Simulation summary

formula	symmetry	functional	remark	result	experiment
Sr4CoTiO8	Cmmm	HSE06	-	calculated least direct gap 2.69 eV	-
C20H24N2O6	P-1	r²SCAN+rVV10	-	calculated least direct gap 2.28 eV	-
SnSiTe3	C2/m	HSE06	-	calculated least direct gap 0.65 eV; calculated band gap with spin-orbit coupling 0.24 eV; calculated least direct gap with spin-orbit coupling 0.60 eV	-
Ir2AlBa5O11	Pnma	HSE06	-	calculated least direct gap 1.40 eV	-
InBi3S6	R3m	HSE06	-	calculated least direct gap 1.34 eV; calculated band gap with spin-orbit coupling 0.71 eV	-
Hg3AsS4Br	P6_3mc	BLYP	it relaxed far from the starting structure	calculated least direct gap 1.79 eV	-
Sr5Cu2N4	P4/ncc	r²SCAN	-	calculated least direct gap 0.19 eV	-
C6HF3N4	P2_12_12_1	HSE06	-	calculated least direct gap 4.45 eV; calculated band gap with spin-orbit coupling 4.43 eV	-
GaCu2AcS4	I222	HSE06	-	calculated least direct gap 1.63 eV; calculated band gap with spin-orbit coupling 1.61 eV; calculated least direct gap with spin-orbit coupling 1.64 eV	-
C5H17N2NaO11P2	P-1	HSE06	-	calculated least direct gap 5.73 eV; calculated band gap with spin-orbit coupling 5.67 eV	-
Ga2Al3SeI9	P1	HSE06	-	calculated least direct gap 4.05 eV	-
LaPtI	P-3m1	HSE06	-	calculated least direct gap 1.51 eV; calculated band gap with spin-orbit coupling 1.25 eV; calculated least direct gap with spin-orbit coupling 1.42 eV	-
K3V(O2)4 (potassium tetraperoxovanadate(V))	I-42m	HSE06	-	calculated least direct gap 3.24 eV; calculated band gap with spin-orbit coupling 3.06 eV	-
Mn3KCs2F12	C2/c	HSE06	-	calculated least direct gap 3.71 eV	-
PaFeCoO6	P4_2nm	r²SCAN+U	-	calculated least direct gap 0.77 eV; calculated band gap with spin-orbit coupling 0.64 eV	-
RbNaCeS3	P21/m	r²SCAN+rVV10	-	calculated least direct gap 1.25 eV	-
Pu3Cs4Si4O17	P1	r²SCAN+U	-	calculated least direct gap 1.27 eV; calculated band gap with spin-orbit coupling 1.12 eV	-
rhombohedral lanthanum aluminum oxide	-	HSE06	-	calculated least direct gap 5.38 eV; calculated band gap with spin-orbit coupling 5.31 eV	band gap = 5.6 eV (perovskite)
WSrLiF8	I-4	HSE06	-	calculated least direct gap 3.50 eV	-
MgBeSi2N4	Pc	HSE06	-	calculated least direct gap 6.64 eV	-
Au6ThRb2	P-62m	HSE06	-	calculated least direct gap 1.06 eV; calculated band gap with spin-orbit coupling 0.63 eV	-
Ba2MgB6O12	R-3	GW (G0W0 from r²SCAN)	-	calculated least direct gap 8.91 eV; quasiparticle weight at valence top 0.80; quasiparticle weight at conduction bottom 0.87; calculated band gap with spin-orbit coupling 8.55 eV; calculated least direct gap with spin-orbit coupling 8.91 eV	optical gap = 6.97 eV (single crystal, UV transmission cut-off)
ZnCdSi2P4	I-42m	HSE06	-	calculated least direct gap 1.42 eV	-
Cs2SbF8	C2/m	r²SCAN	-	calculated least direct gap 2.43 eV; calculated band gap with spin-orbit coupling 2.43 eV	-
Ba4NiSe3	I4/mmm	HSE06	-	calculated least direct gap 1.74 eV; calculated band gap with spin-orbit coupling 1.70 eV	-
PdCoRb2Cl6	R-3m	HSE06	-	calculated least direct gap 2.28 eV	-
scheelite-type silver pertechnetate	-	HSE06	-	calculated least direct gap 2.93 eV; calculated band gap with spin-orbit coupling 2.69 eV	-
LiSbTeO6	P-31c	HSE06	-	calculated least direct gap 4.54 eV; calculated band gap with spin-orbit coupling 4.33 eV; calculated least direct gap with spin-orbit coupling 4.55 eV	-
AlSrGeN3	Cc	HSE06	-	calculated least direct gap 4.28 eV; calculated band gap with spin-orbit coupling 4.27 eV; density 4.84 g/cm³; energy above competing phases -5 meV/atom	-
GaPSe4	P-42c	HSE06	-	calculated least direct gap 2.47 eV; calculated band gap with spin-orbit coupling 2.32 eV	-
FrRhF4	C2/c	HSE06	-	calculated least direct gap 2.53 eV; calculated band gap with spin-orbit coupling 2.47 eV; calculated least direct gap with spin-orbit coupling 2.47 eV	-
C12H14O2	P-1	r²SCAN+rVV10	-	calculated least direct gap 4.65 eV	-